First-principles data

B2 MgY / CHGNet 0.3.0 (machine-learned potential) / polycrystalline longitudinal sound velocity 4.159 km/s / shear sound speed (polycrystalline) 1.616 km/s / Debye temperature from elastic constants 180.7 K
Th4AlP3 in Pm-3m / DFT (r2SCAN) / enthalpy of formation -1.29 eV atom⁻¹
La4 O5 Se1 in C2/m / DFT-PBE / density 6.22 g/cm³ / E_compound − E_competing phases 103 meV/atom / atomization energy per atom 6.67 eV atom⁻¹
Te1 Zn3 in P4/mmm / r2SCAN+rVV10 / enthalpy of formation 0.23 eV atom⁻¹
Ag1 Se1 Tl1 in Pnma / HSEsol / atomic volume 23.7 Å³ per atom [experiment: volume 25.11 Å³/atom (diffraction)]
DyGaO3 in P63cm / r2SCAN, for one domain at 0 K / unsigned longitudinal piezoelectric modulus d in the c direction 0.6 pC/N
N1 O2 Sr1 Ta1 in Cc / hybrid DFT (HSE06) / enthalpy of formation -2.49 eV atom⁻¹
Ba1 O3 Si1 in P212121 / DFT (r2SCAN) / net magnetization 0.00 μB per atom